Simulation summary

When monoclinic Ga2TiI8 (C2/m, no. 12) is calculated with r2SCAN+U+rVV10, the calculated smallest valence-to-conduction band separation at the same k-point is 1.45 eV and the calculated band gap in the presence of spin-orbit coupling is 1.42 eV.

We ran HSE06 hybrid DFT on arsenopyrite-type rhodium diantimonide and found that its calculated smallest valence-to-conduction band separation at the same k-point is 0.27 eV, its calculated band gap in the presence of spin-orbit coupling is 0.15 eV and its calculated direct gap Eg,dir with spin-orbit coupling included is 0.28 eV.

We ran HSE06 hybrid DFT on monoclinic Rb6H5Cl (C2/m, no. 12) and found that its calculated smallest valence-to-conduction band separation at the same k-point is 4.40 eV and its calculated band gap in the presence of spin-orbit coupling is 4.40 eV.

When monoclinic CsPbNbS4 (P2_1/m, no. 11) is calculated with HSE06 hybrid DFT, the calculated smallest valence-to-conduction band separation at the same k-point is 3.17 eV, the calculated band gap in the presence of spin-orbit coupling is 2.80 eV and the calculated direct gap Eg,dir with spin-orbit coupling included is 2.96 eV.

We ran r2SCAN+U on orthorhombic CaNiCrO(PO4)2 (Pnma, no. 62) and found that its calculated smallest valence-to-conduction band separation at the same k-point is 1.10 eV.

We ran HSE06 hybrid DFT on tetragonal ordered Mg0.5Zn0.5O (I4_1/amd, no. 141) and found that its calculated smallest valence-to-conduction band separation at the same k-point is 4.89 eV. In the lab, Mg0.5Zn0.5O (alloy, P63mc) shows a band gap of 4.5 eV (film).

We ran HSE06 hybrid DFT on monoclinic Na2HfSe2S (C2/m, no. 12) and found that its calculated smallest valence-to-conduction band separation at the same k-point is 2.49 eV, its calculated band gap in the presence of spin-orbit coupling is 2.37 eV and its calculated direct gap Eg,dir with spin-orbit coupling included is 2.44 eV.

We ran HSE06 hybrid DFT on CsTl2SbBr6 (R3) and found that its calculated smallest valence-to-conduction band separation at the same k-point is 3.55 eV, its calculated band gap in the presence of spin-orbit coupling is 3.16 eV and its calculated direct gap Eg,dir with spin-orbit coupling included is 3.23 eV.

We ran r2SCAN meta-GGA on monoclinic Pb4La3BiO14 (C2, no. 5) and found that its calculated smallest valence-to-conduction band separation at the same k-point is 1.70 eV and its calculated band gap in the presence of spin-orbit coupling is 1.69 eV.

We ran HSE06 hybrid DFT on Rb3Sm2ErTe6 (C2/m) (remark: 4f levels left out) and found that its calculated smallest valence-to-conduction band separation at the same k-point is 2.55 eV.

When rhombohedral CsCuCl2 (R-3m, no. 166) is calculated with HSE06 hybrid DFT, the calculated smallest valence-to-conduction band separation at the same k-point is 5.07 eV and the calculated band gap in the presence of spin-orbit coupling is 4.80 eV.

We ran HSE06 hybrid DFT on CsTl4InAl4Ge5O20 (P-4) and found that its calculated smallest valence-to-conduction band separation at the same k-point is 4.77 eV, its crystallographic density Dx is 4.58 g/cc and its energy relative to competing phases is 15 meV per atom.